DFT results

r²SCAN gives LuCsGeO4 (#33) a formation energy of -2.5 eV atom⁻¹.
r²SCAN gives Al4Pa (#74) a modulus of rigidity of 59 GPa and an elastic modulus (E) of 148 GPa.
r2SCAN+U+rVV10 gives VKBr3 (#194) a degree of spin polarisation of a current flowing in the best direction of 0.0 %, a largest altermagnetic band splitting of 0.00 eV, a mean altermagnetic spin-splitting energy ⟨ΔE⟩ of 0.000 eV and an energy by which the lowest altermagnetic ordering is favored over its best non-AM competitor of -1.1 meV per magnetic atom.
r²SCAN predicts that NaCs2Sb (#194) has a volume per atom of 46 Å^3/atom.
r2SCAN+rVV10 fit to orders gives Cs2MnO2 (I4/mmm) (transition: Néel) a Curie–Weiss temperature ΘCW from exchange parameters fitted to magnetic orderings of -316 K, a spin-wave bandwidth (total-energy mapping method) of 30 meV and a magnon speed from a fit to the energies of magnetic configurations of 13.2 km/s.
r2SCAN+rVV10 gives Sn2TeI2 (#166) a theoretical Kane energy EP of the lowest direct interband transition of 0.48 eV.
Experiment gives BaHI (P4/nmm) a volume of 30.56 Å³/atom (diffraction). r2SCAN+rVV10 predicts that BaHI (#129) has a volume per atom of 28 Å^3/atom.
r²SCAN gives FeBi2NaS5 (#66) a volume per atom of 24 Å^3/atom.
r2SCAN+rVV10 predicts that Mn2SeS (#26) has a formation energy of -1.0 eV atom⁻¹.
PBE predicts that PdNi2TaTi2Ge3 (#38) has a formation energy of -0.5 eV atom⁻¹.
LDA gives Zr3MoAl2N2 (P3m1) (on the lattice of Ti3MoAl2N2) an electronic density of states near the Fermi level (within about 0.2 eV) of 0.335 states/eV per atom.
SevenNet-l3i5 (machine-learned potential) predicts that La2Se2S (#164) (remark: doubtful: it relaxed to a cell whose proportions differ from the given one's by over 8%) has a softest optical mode frequency at q = 0 (negative if unstable) of 67.49 cm-1.
r²SCAN predicts that CuYC (#194) has a mass per unit volume of 6.57 g/cm^3, a ΔE vs. competing phases of 300 meV per atom, an energy of cohesion of 5.27 eV atom⁻¹ and a DOS at EF of 0.26 per eV per atom.
r²SCAN gives Ca3IrC3N3 (#176) a magnetic moment per atom of 0.0 μB/atom.
When unstrained SnO2 (P42/mnm) is measured, the thermal conductivity is 0.295 W/(cm K) (ceramic, 314.6 K, 98 wt% SnO2, bulk density 6.62 g/cm3) and the thermal conductivity is 98 W/(m K) (along c, 300 K). When unstrained SnO2 (rutile, P42/mnm) is measured, the thermal conductivity is 55 W/(m K) (in the basal plane). PET-MAD-S 1.6 (machine-learned potential) predicts that tetragonal rutile SnO2 (ε_[001] = -0.5%, uniaxial) has a softest optical mode frequency at q = 0 (negative if unstable) of 109.4 cm-1, a κl,avg (300 K) of 43.77 W/mK, a κph(300 K) perpendicular to the c axis of 36.34 W/mK, a c-axis lattice thermal conductivity at room temperature of 58.63 W/mK and an average lattice thermal conductivity of the isotopically pure crystal at room temperature of 46.44 W/mK.
LDA gives Mg3PbSe4 (Pm-3m) an electronic density of states near the Fermi level (within about 0.4 eV) of 0.058 states/eV per atom, a Voigt–Reuss–Hill shear modulus of 37.98 GPa, a Young's modulus (Voigt–Reuss–Hill average) of 95.14 GPa, a max. Γ phonon freq. (computed cell) of 171.8 cm-1, a formation energy referenced to the Fm-3m phases of PbSe and MgSe of 110.5 meV per atom and a Poisson's ratio (Hill) of 0.253.
r2SCAN+rVV10 gives PdAgKF6 (#82) a mass per unit volume of 4.23 g/cm^3 and an energy of cohesion of 3.42 eV atom⁻¹.
HSE06 gives Al2K2Sb2O7 (#164) a theoretical band-gap energy of 4.5 eV.
PBEsol gives Sb2O5 (P21/c) (+1.6% biaxial strain in the (100) plane) an energy relative to the unstrained structure of 5.119 meV per atom and a mean biaxial stress (tension positive) of 4.392 GPa.
HSE06 predicts that SnK2O2 (#19) has a theoretical minimum direct band gap of 3.20 eV.
As measured, CaTlCl3 (phase not stated) has a density of 3.77 g/cm³. r2SCAN+rVV10 gives CaTlCl3 (#62) a mass per unit volume of 4.10 g/cm^3, a ΔE vs. competing phases of 8 meV per atom and an energy of cohesion of 3.88 eV atom⁻¹.
rVV10 predicts that VRuN2 (#187) (using the TaVN2 cell parameters) has a theoretical band-gap energy of 0.0 eV.
As measured, SrSiN2 (P21/c) has a volume of 13.81 Å³/atom (diffraction). a learned potential, on a structure that the potential relaxed and DFT didn't predicts that SrSiN2 (#46) has an equilibrium volume V0 from ML force field relaxation only (no DFT relaxation) of 13.11 Å^3/atom, an energy of formation ΔEf from a machine-learned interatomic potential at the geometry optimized with that potential rather than DFT of -1.241 eV atom⁻¹ and a MLIP energy above competing phases (MLIP-relaxed structure, no DFT relaxation) of 103 meV per atom.
PBEsol+DMFT at 600 K, paramagnetic gives Mn2SiO4 (#122) (double counting: following, kelvin: 600) a PM-phase electronic gap within DMFT of 4.2 eV, a largest long-lived local moment of the paramagnet along a single axis from dynamical mean-field theory of 4.8 μ_B and a largest equal-time local moment along one axis in DMFT of 4.86 μ_B.